DFT results

According to DFT-r2SCAN, HfPt6Sn in P4/mmm has a spectral reflectance R(λ) at 450 nm of 61 %, a spectral reflectance R(λ) at 550 nm of 54 %, a spectral reflectance R(λ) at 633 nm of 57 % and a spectral reflectance R(λ) at 650 nm of 58 %. According to DFT-HSE06, Ag2ZnSiTeS3 in #8 has a calculated lowest direct bandgap of 1.75 eV. According to DFT-HSE06, CrAl2 in #191 has a calculated VBM–CBM gap of 0.00 eV. At the BEEF-vdW level, YPb2 in Cmcm shows a V/N of 29.5 Å³ per atom. Measurements on it find a volume of 27.77 Å³/atom (diffraction). According to DFT-PBEsol, Sc2Co3Ga in #166 (+1% [1-100] uniaxial strain, lateral dimensions fixed) (remark: without LO-TO splitting) has a highest Γ-point phonon frequency of 346 cm⁻¹. At the r2SCAN+rVV10 level, Fm-3m Al(111) on I4/mmm Ba2ZnN2(110), fit 4 (remark: this method failed a lab check: work of separation) shows an interfacial work of separation of 1.29 J m-2. According to r2SCAN+DMFT at 600 K with a fixed double counting, paramagnetic, Mn2VGe in #225 (double counting: fixed, kelvin: 600) has a calculated paramagnetic-phase band gap from dynamical mean-field theory of 0.0 eV, a maximum persistent local moment μ_loc (one Cartesian component, paramagnetic DMFT) of 0.69 μB and a maximum root-mean-square z component of the instantaneous local moment in DMFT of 2.12 μB. According to DFT-HSE06, Mg2Sn3O8 in #186 has an enthalpy of formation of -1.98 eV/atom. According to DFT-r2SCAN, SrY2AgAu2In3 in #38 has an unscreened Drude plasma frequency ħω_p of 3.69 eV, a minimum unscreened ħω_p over polarizations of 2.60 eV, a lowest plasmon energy of 11.98 eV, a −ε1/ε2 at 633 nm of 0.32, a total solar absorptance of an opaque surface of 39 % and a visible light transmission (VLT) through a 10 nm film of 27 %. At the r2SCAN+U level, Y4MgCr3O12 in #2 shows an effective density of states for holes at T = 300 K of 2.5e+20 per cm³, a spacing between the uppermost valence band and the next one of like spin of 0.02 eV and a depth of the opposite-spin valence-band top below the VBM of 0.10 eV. According to DFT-r2SCAN, RaIrPtO6 in #162 has a V/N of 15.8 Å³ per atom. At the r2SCAN+rVV10 level, CsNaWS4 in #11 shows an enthalpy of formation of -1.09 eV/atom. At the SevenNet-0+D3(BJ) (machine-learned potential) level, Li2SnO3 in #65 (remark: without LO-TO splitting) shows a highest Γ-point phonon frequency of 616 cm⁻¹. According to r2SCAN+D3(BJ)-ATM, As substituting for Bi (As_Bi) (site 2 of 2) in Bi2SbSe3 in #164 (on 1 of 12 sublattice sites) has a calculated E_LUMO − E_HOMO of 0.000 eV. According to r2SCAN+U, ZnMn2O6 in #162 has a volume scaling exponent of the magnetic moment of 0.68 and a hydrostatic bulk modulus of 156 GPa. At the r2SCAN+U+rVV10 level, PaVCl6 in #12 shows a m(Pa) of 0.96 μB and a m(V) of 2.45 μB. According to DFT-r2SCAN, N substituting for S (N_S) (4-fold site) in BaCo2S3 in #63 (on 1 of 12 sublattice sites) has an electronic density of states near the Fermi level (within about 0.4 eV) of 0.420 states/eV per atom, a spin polarisation near the Fermi level of -27.68 %, a net μ_spin per cell of 18.45 μB and a maximum local spin moment of 2.188 μB. At the DFT-HSE06 level, MgSiO3 post-perovskite (-2% (001) biaxial strain) shows an a-axis length of 2.626 Å, a lattice constant b of 8.899 Å, a unit cell dimension c of 6.696 Å, a density of 4.262 g/cc, a nearest-neighbor distance averaged over all atoms of 1.824 Å and a smallest first-neighbour distance of silicon of 1.775 Å. In the lab, unstrained MgSiO3 (enstatite (orthorhombic pyroxene), Pbca) shows a density of 3.198 g/cm³ (single crystal, 298 K). According to DFT-r2SCAN, MgZr3As4 in #65 has a C44 of 44.4 GPa, a C55 of 100 GPa and a C66 of 42.0 GPa. According to r2SCAN+rVV10 with HSE06 band edges, Co substituting for Mg (Co_Mg) in MgCd3Te4 in #215 (in the growth limit that most favours this defect) has a charge-state +2 formation energy (EF at the VB maximum) of 1.19 eV, a charge-state +1 formation energy (EF at the VB maximum) of 0.68 eV, a charge-state 0 formation energy (EF at the VB maximum) of 0.49 eV and a charge-state -1 formation energy (EF at the VB maximum) of 2.15 eV. According to Eliashberg theory (on r2SCAN's linear response, with PBEsol's spin-orbit correction), Ti2NbTe6 in #162 (spin-orbit: if heavy) has a ξ0 (clean limit) of 141 nm, a r2SCAN pairing gap variation over the Fermi surface, with spin-orbit correction if any of 65 % and a λ⟨ω²⟩ (r2SCAN, with any SOC correction) of 109 meV². According to DFT-HSE06, NaPuCl6 in Fm-3m has a calculated VBM–CBM gap of 2.02 eV. According to r2SCAN shifted to the HSE06 gap, Ba3MgPa2O9 in #164 has a long-wavelength refractive index of 1.95, an ion-clamped dielectric constant of 3.80, a refractive index at a wavelength of 589 nm of 1.98, a long-wavelength Δn of 0.015, a birefringence at 589 nm of 0.017 and an Abbe's number of 43. At the DFT-r2SCAN level, Sc3Au2Al in P4/mmm shows an electronic density of states N(EF) with SO coupling of 0.51 per eV per atom.